First-principles data

Within DD-RSH-CAM with spin-orbit coupling, half-Heusler HfIrSb (F-43m) is found to have a calculated energy gap of 1.49 eV.
tetragonal Li1 Mn1 P1 (P4_222, No. 93) was studied in r2SCAN+rVV10, where its calculated lowest direct bandgap equals 1.04 eV.
orthorhombic Si3 Sn1 (Fmm2, No. 42) (-0.5% biaxial strain in the (001) plane) was studied in LDA, where its mean atomic volume equals 24.2 Å³/atom.
Within PET-MAD, in a cluster expansion on structures that the potential relaxed and DFT didn't, LiSn2Se3 (Immm) (pair: Li Sn) (remark: from a poor fit) is found to have an antisite fraction at 1000 K from an MLIP-based cluster expansion of 66.7 % and a chemical ordering energy from a cluster expansion fitted to a machine-learning potential of 7 meV per atom.
monoclinic F5 Lu1 Zn1 (P2/c, No. 13) was studied in GGA-PBE, where its calculated lowest direct bandgap equals 4.86 eV.
The (10-10) facet of 2H-SiC (P6_3mc, No. 186) (8.0 Å film, hydrogen-capped) was studied in GGA-PBEsol, where its film thickness t between the outermost non-hydrogen atom centers equals 6.171 Å and its smallest separation between two non-hydrogen atoms equals 1.873 Å.
rhombohedral Br3 Ge1 Rb1 (R3m, No. 160) was studied in optB86b-vdW, where its density ρ equals 3.96 g cm⁻³ and its decomposition energy (negative if stable) equals 20 meV per atom.
alpha-LiAlO2 (R-3m, No. 166) was studied in GGA-PBEsol, where its lowest ω_opt(Γ) (< 0 if imaginary) equals 255.9 cm⁻¹, its relative permittivity εr (electronic contribution, averaged over directions) equals 3.113, its mean linear expansion coefficient α at 300 K equals 12.03 ppm/K, its linear thermal expansivity normal to the c-axis at 300 K equals 9.508 ppm/K, its linear expansion coefficient α∥c at 300 K equals 17.07 ppm/K and its macroscopic Grüneisen parameter at 300 K equals 1.472. In the lab, LiAlO2 (phase not stated) shows a linear thermal expansion coefficient of 12.4 10⁻⁶/K (298 to 1273 K). In the lab, LiAlO2 (γ, P41212) shows a linear thermal expansion coefficient of 15 10⁻⁶/K (single crystal, along c).
Within r²SCAN, RbP2N3F2 (P31m) is found to have a K0 of 39 GPa.
NiAs-type CrTe (P6_3/mmc, No. 194) was studied in r2SCAN+rVV10, where its maximum local moment m_max equals 3.84 Bohr magnetons, its magnetic polarization J equals 1.00 T, its absolute DOS spin polarization at EF equals 100 % and its magnetic energy difference ΔE = E_other − EFM (lowest-energy other order) equals 83 meV per magnetic atom. As measured, it has an ordered moment of 2.45 μB (NiAs type, for Cr) and a saturation magnetisation of 0.31 T (NiAs type, 293 K).
rhombohedral F6 Pb1 Zn1 (R-3, No. 148) was studied in AFQMC on cohesion (with the RPA's size correction), where its AFQMC cohesive energy equals 3.52 eV/atom and its ratio of the correlation contribution to the total cohesive energy equals 37 %.
Within r²SCAN, orthorhombic As1 Rh1 S1 (Pca2_1, No. 29) (temperature: 300) is found to have a phonon thermal conductivity κph in the direction where it is highest, from the Boltzmann equation with r2SCAN at 300 K of 31.25 W/m-K, a r2SCAN BTE phonon thermal conductivity κph in the direction of poorest heat conduction at 300 K of 25.76 W/m-K, a ratio of largest to smallest principal lattice thermal conductivity at 300 K from the phonon Boltzmann equation at the r²SCAN level of 1.21, a r2SCAN-BTE orientationally averaged lattice thermal conductivity at 300 K in the isotopically pure limit of 28.52 W/m-K, a r2SCAN BTE mode-averaged phonon linewidth normalized by frequency at 300 K of 0.2 % and an off-diagonal share of the lattice thermal conductivity at 300 K from r2SCAN Boltzmann transport of 0.0 %.
monoclinic Cl6 K3 Sc1 (P2_1/c, No. 14) was studied in r2SCAN+rVV10 (remark: without LO-TO splitting), where its highest optical phonon frequency at Γ equals 359 cm⁻¹.
Within PET-MAD-S 1.6 (machine-learned potential), tetragonal BaO2 is found to have a mean atomic volume of 16.5 Å³/atom. As measured, BaO2 (I4/mmm) has a volume of 16.52 Å³/atom (diffraction).
Within r²SCAN, trigonal N3 V1 Zr2 (P-3m1, No. 164) (remark: doubtful) is found to have a lowest ω_opt(Γ) (< 0 if imaginary) of 145.0 cm⁻¹.
trigonal F6 Hf1 Li2 (P-31m, No. 162) was studied in r²SCAN, where its density ρ equals 5.20 g cm⁻³, its decomposition energy (negative if stable) equals -15 meV per atom and its atomization energy per atom equals 5.36 eV/atom.
cubic F1 K3 Te1 (Pm-3m, No. 221) was studied in r²SCAN, where its pressure coefficient of the mean refractive index equals 7.79 10⁻³ per GPa, its stress-optical constant C_max equals 14.06 per TPa and its max. AOFM for longitudinal acoustic waves equals 2.80 10⁻¹⁵ s³/kg.
Within HSEsol, delafossite AgTaN2 is found to have a formation energy from the elements of -0.57 eV/atom.
ThTe (Pm-3m) was studied in r²SCAN, where its ρ(300 K) equals 8.5 μΩ·cm.
Within r²SCAN, beta-AgBiSe2 is found to have a density ρ of 7.93 g cm⁻³, a decomposition energy (negative if stable) of -2 meV per atom and an atomization energy per atom of 2.87 eV/atom. In the lab, AgBiSe2 (P-3m1) shows a density of 7.95 g/cm³ (300 K, X-ray density).
Within r²SCAN, orthorhombic Ge1 N1 Sr3 (Pnma, No. 62) is found to have a mean atomic volume of 27.1 Å³/atom.
Within r²SCAN, hexagonal Co6 Ge6 Lu1 (P6/mmm, No. 191) is found to have a mean atomic volume of 13.0 Å³/atom.
trigonal Al3 N2 P1 (P3m1, No. 156) was studied in r²SCAN, where its lowest ω_opt(Γ) (< 0 if imaginary) equals 128.6 cm⁻¹.
Within r²SCAN, the (110) surface of zinc-blende ZnSe (F-43m) (6.0 Å film) is found to have a calculated minimum direct band gap of 2.453 eV. As measured, ZnSe (F-43m) has a band gap of 2.7 eV (p-type).
monoclinic Cl6 Cs2 In1 K1 (C2/m, No. 12) was studied in r²SCAN, where its magnetic moment equals 0.00 μB/atom.
Within GGA-PBEsol, tetragonal Hf1 O2 (P4_2/nmc, No. 137) is found to have a relative permittivity εr (electronic contribution, averaged over directions) of 5.133, a directionally averaged long-wavelength refractive index of 2.266 and an optical anisotropy Δn (ne − no) of -0.104. Experiment gives Hf1 O2 (phase not stated) an electronic permittivity of 4 (refractive index squared) and a refractive index of 1.95 (infrared).
A nanosheet of 4H-SnS2 (P6_3mc, No. 186) (2 layers) was studied in PET-MAD-S 1.6+D3(BJ) (machine-learned potential), where its energy of cleavage equals 0.31 J m-2.
Within GGA-PBE, monoclinic Al1 B3 N4 (Cm, No. 8) is found to have a CBM effective mass of 0.49 m0.
Within r2SCAN+U, monoclinic Li2 O5 V3 (C2/m, No. 12) is found to have a density ρ of 4.58 g cm⁻³ and a decomposition energy (negative if stable) of 0 meV per atom.
GaP–GaAs alloy (35% GaAs) doped with Be to 10^18.95 cm⁻³ and grown at 1000 °C at anion share 0.45 was studied in HSE (33% exact exchange) defect energies in mass action, where its log₁₀(p/cm⁻³) equals 18.95, its log10 of the compensating charge concentration in cm⁻³ equals 15.27 and its supersaturation of the dopant equals -0.398 eV.
Within HSE, Cs4NbSbCl12 (P4/mmm) is found to have a calculated energy gap of 0.31 eV.
C14 ZrMn2 (P63/mmc) was studied in GGA-PBE, where its magnetic moment equals 0.42 μB/atom.